At the r²SCAN+rVV10 level, PtCs2TeSe (Imm2) shows an effective electron mass in the a direction of 0.49 m0, a conduction-band effective mass along c of 0.86 m0 and an electron mass parallel to the b-axis of 3.3 m0. According to r²SCAN+rVV10, I41/amd Sn(100) on Pm-3m CsAu(110) (remark: this method failed a lab check: work of separation) has a work of separation per unit area of 0.623 J m⁻². Experimentally, WS2 (2M (monoclinic, 1T' layers), C2/m) has a Debye temperature of 213.4 K (powder, calorimetric, heat capacity). According to r²SCAN+rVV10, rhombohedral WS2 has a highest phonon frequency ω_max of 443 cm-1, a DOS-weighted average phonon frequency ωav of 285 cm-1, a Debye temperature from the mean lattice vibrational frequency of 546 K, a largest phonon band gap of 110 cm-1, a zero-point energy of 53.0 meV/atom and a gravimetric heat capacity at constant volume (298 K) of 0.254 J/(g K). According to hybrid DFT (HSE06), TiCaSeO6 (P-31c) has a theoretical VBM–CBM gap of 3.92 eV.